First-principles data

We ran DFT (PBEsol) on cubic Ta7W (No. 229) and found that its volume is 17.3 Å³/atom.

We ran r2SCAN meta-GGA on cubic K2MoO4 (No. 227) and found that its volume is 17.4 Å³/atom. As measured, K2MoO4 (C2/m) has a volume of 18.21 Å³/atom (diffraction).

We ran r2SCAN+rVV10 on orthorhombic MgV2Te3 (No. 36) and found that its volume is 23.8 Å³/atom.

When La2RhBr2 (R-3m) is calculated with r2SCAN+D3, the volume is 31.0 Å³/atom.

When tetragonal ScAlN2 (No. 115) is calculated with DFT (PBE), the volume is 12.6 Å³/atom.

We ran r2SCAN meta-GGA on trigonal LiBF4 (No. 152) and found that its volume is 12.2 Å³/atom. As measured, LiBF4 (P3121) has a volume of 12.67 Å³/atom (200 K, diffraction).

When tetragonal Li4MgInSn4 (No. 123) is calculated with r2SCAN meta-GGA, the volume is 21.2 Å³/atom.

When trigonal Mg2PbBi2 (No. 164) is calculated with r2SCAN+rVV10, the volume is 30.7 Å³/atom.

We ran WC on KO3Cl phase II and found that its volume is 15.8 Å³/atom. Experiment gives KO3Cl (P21/m) a volume of 17.05 Å³/atom (diffraction).

We ran DFT (PBE) on Fe2NiGa (P42/mmc) and found that its volume is 12.1 Å³/atom. In the lab, Fe2NiGa (Fm-3m) shows a volume of 12.07 Å³/atom (diffraction).

We ran LAK on NaCl-type NaI and found that its volume is 34.0 Å³/atom. In the lab, it shows a volume of 33.90 Å³/atom (diffraction).

We ran r2SCAN+rVV10 on β-SbO2 (C2/c) and found that its volume is 12.7 Å³/atom. When it is measured, the volume is 12.66 Å³/atom (diffraction).

When B2 TiRu is calculated with DFT (PBEsol), the volume is 14.1 Å³/atom. When it is measured, the volume is 14.47 Å³/atom (diffraction).

When C11b Ti2Pd (+0.75% biaxial strain in the (001) plane) is calculated with MEAM (force field) (remark: doubtful: it relaxed to a cell whose proportions differ from the given one's by over 8%), the volume is 16.2 Å³/atom. Measurements on unstrained Ti2Pd (I4/mmm) find a volume of 16.00 Å³/atom (diffraction).

When zincblende BP (No. 216) (at 3 GPa) is calculated with DFT (PBE), the volume is 11.6 Å³/atom. In the lab, BP (F-43m) at ambient pressure shows a volume of 11.77 Å³/atom (diffraction).

When hexagonal SrAuGe (No. 187) (no spin) is calculated with r2SCAN meta-GGA, the volume is 25.2 Å³/atom.